First-principles data

## D03 triiron aluminide
rVV10 results
enthalpy of formation: -0.19 eV/atom
experimental value: formation enthalpy -78 kJ/mol (assessed experimental data)

## Mg2Ru5GaP2 (P4/mbm)
r2SCAN meta-GGA results
4d orbital population per Ru atom (occupied states): 7.5
mean energy of the filled ruthenium 4d states measured from the Fermi level: -2.32 eV
4s orbital population per Ga atom (occupied states): 1.1
mean energy of the filled gallium 4s states measured from the Fermi level: -7.14 eV
4p orbital population per Ga atom (occupied states): 2.3
mean energy of the filled gallium 4p states measured from the Fermi level: -3.27 eV

## EuMgRh (P-62m)
r2SCAN meta-GGA results
partial DOS of Eu 5d states at EF per eV and Eu atom: 0.44
partial DOS of Eu 4f states at EF per eV and Eu atom: 1.87
partial DOS of Rh 4d states at EF per eV and Rh atom: 0.47

## InCrS3 (Cmc2_1)
r2SCAN+rVV10 results
bulk modulus B0: 48 GPa

## MgAg3Al3 (R-3)
r2SCAN meta-GGA results
real part ε1 of the complex permittivity for 633 nm light: 6.2
dielectric loss factor ε″ at 633 nm wavelength: 16

## ScNi3P2 (C2/m)
r2SCAN meta-GGA results
bulk modulus B0: 182 GPa

## Ba5Al5Pb (P-6m2)
PBEsol + spin-orbit coupling results
ΔSC: 0.026 meV
London magnetic penetration depth: 110 nm
coherence length ξ: 2100 nm
renormalized Sommerfeld coefficient γ0(1 + λep): 15 mJ/(K² mol of formula units)
total DOS at the Fermi level (both spins): 0.41 per eV per atom
intraband plasma frequency Ωp: 2.2 eV

## CaPdO3 (Cmcm)
r2SCAN meta-GGA results
density of states effective mass for electrons: 3.7 m_0
conduction band effective density of states Nc at 300 K: 1.8e+20 cm⁻³
energy of the next conduction band above the lowest one: 0.00 eV
hole effective mass mp*: 2.5 m_0
valence-band density-of-states effective mass: 5.3 m_0
hole effective density of states (Nv) at 300 K: 3.1e+20 cm⁻³

## C4H6O6 (P-1)
r2SCAN+rVV10 results
energy above the hull (EAH): 125 meV atom⁻¹
cohesive energy: 4.74 eV/atom
calculated density: 1.94 g/cm³

## C8H6BrNO3 (P-1)
r2SCAN+rVV10 results
energy above the hull (EAH): 438 meV atom⁻¹
cohesive energy: 4.90 eV/atom
calculated density: 2.02 g/cm³

## K4ThO4 (P-42_1c)
HSE06 hybrid DFT results
calculated bandgap: 3.70 eV

## (0001) Bi8Se9 surface (R-3m), terminated by Se over Bi, Se, Bi, Se and Bi and, on the other side, terminated by Se over Bi, Se, Bi, Se, Se, Bi, Se, Bi, Se and Bi
r2SCAN+rVV10 results
mean specific surface energy: 0.15 J/m^2
cleavage energy: 19.1 meV/Å^2
mean tensile surface stress averaged over in-plane directions: 0.2 N/m